crystal; symmetry; case; theory; remark; result; lab value
CeCrOS2; C2/m; -; DFT-r2SCAN; -; site moments (Ce) 0.86 μB; -
Mo1 Te2; P6̄m2; -; DFT-r2SCAN; signs depend on the cell's orientation; second-harmonic coefficient (d22) -6.80 pm/V; -
Ga5Al7O17; Cm; -; DFT-HSE06; -; calculated least direct gap 4.39 eV; -
Cu1 Se4 Ti1 Zr1; Imma; -; DFT-r2SCAN; -; "elastic constant (C44) 30.0 GPa; elastic constant (C55) 34.8 GPa; elastic constant (C66) 25.9 GPa"; -
F6 Fe1 In1 Na1; P4₂nm; -; r²SCAN+U; -; calculated band gap 2.1 eV; -
defect chalcopyrite ZnGa₂Te₄; -; -; AFQMC on the volume (with the RPA's size correction); -; "volume by AFQMC 30.14 Å³ per atom; correction by AFQMC to the volume 0.2 %; bulk modulus by AFQMC 38 GPa"; ZnGa2Te4 (alloy, I-42m): bulk modulus = 39.8 GPa (295 K, diamond-anvil X-ray diffraction to 12.1 GPa)
Ag2 Au1 Ca1 Y2; I4mm; -; r²SCAN+D3(BJ)-ATM; -; energy of formation -0.5 eV per atom; -
Ag3 H2 S1; Immm; keeping the Ag₃SF₂ lattice; DFT-PBEsol; -; density of states within about 0.2 eV of the Fermi level 0.289 states/eV per atom; -
In1 Mo1 Zr2; P4/mmm; -; PBEsol+DMFT at 600 K with a fixed double counting, paramagnetic; -; "paramagnet's gap by DMFT 0.0 eV; mass enhancement by DMFT 1.04; electronic heat capacity coefficient γ by DMFT, per formula unit 6.1 mJ/(mol K²); instantaneous local moment by DMFT 1.7 μB; lasting local moment by DMFT 0.09 μB"; -
Ca2 Mn1 O6 Zr1; Fm3̄m; -; DFT-r2SCAN; not the ground state; net moment 0.3 μB per atom; -
Cd3ZnO4; P-43m; +1% biaxial strain in the (110) plane; DFT-r2SCAN; -; volume 15 Å³ per atom; -
Bi3 Pd4 Sr2; Cmce; -; DFT-r2SCAN; -; "plasma frequency 3.02 eV; rms Fermi velocity 5.07 ×10⁵ m/s; resistivity times mean free path 29.7 ×10⁻¹⁶ Ω m²; lowest plasma frequency 2.97 eV; highest plasma frequency 3.05 eV; resistivity times mean free path along best axis 27.9 ×10⁻¹⁶ Ω m²"; -